tetragonal In₂CuSrGe [I4mm] by SevenNet-l3i5 (machine-learned potential) (remark: without LO-TO splitting) → highest zone-center phonon frequency 221 cm-1
BaLa2Se3 [P-3m1], +2.4% shear strain between [11-20] and [0001] by DFT (r2SCAN) (remark: without LO-TO splitting) → highest zone-center phonon frequency 184 cm-1
beta-lead(IV) oxide by DFT (r2SCAN) (remark: without LO-TO splitting) → highest zone-center phonon frequency 640 cm-1; vs experimental value: highest zone-centre phonon 653 cm⁻¹ (Raman)
orthorhombic MoP₂ (molybdenum diphosphide) [Cmc2₁], -0.5% [100] uniaxial strain by hybrid DFT (HSE06) (remark: without LO-TO splitting) → highest zone-center phonon frequency 559 cm-1
PbFCl-type LaSeF [P4/nmm] by DFT (r2SCAN) (remark: without LO-TO splitting) → highest zone-center phonon frequency 295 cm-1
tetragonal GaNiCo₂ [P4/mmm] by hybrid DFT (HSE06) (remark: without LO-TO splitting) → highest zone-center phonon frequency 270 cm-1
YAsO2F2 [P-4m2] by DFT-PBEsol (remark: without LO-TO splitting) → highest zone-center phonon frequency 477 cm-1
tetragonal Ga₂Zn₂Y [I4/mmm] by hybrid DFT (HSE06) (remark: without LO-TO splitting) → highest zone-center phonon frequency 259 cm-1
tetragonal ordered InP₀.₂As₀.₈ [I4/mmm] by GFN1-xTB (tight binding) (remark: without LO-TO splitting) → highest zone-center phonon frequency 300 cm-1
rhombohedral Mg₂Be₂Se₃Te [R3m] by N12 (remark: without LO-TO splitting) → highest zone-center phonon frequency 554 cm-1
rhombohedral AlIn₄N₂As₃ [R3m] by SevenNet-l3i5 (machine-learned potential) (remark: without LO-TO splitting) → highest zone-center phonon frequency 613 cm-1
rhombohedral PbB₂SnO₆ [R3̄] by DFT-PBEsol (remark: without LO-TO splitting) → highest zone-center phonon frequency 1216 cm-1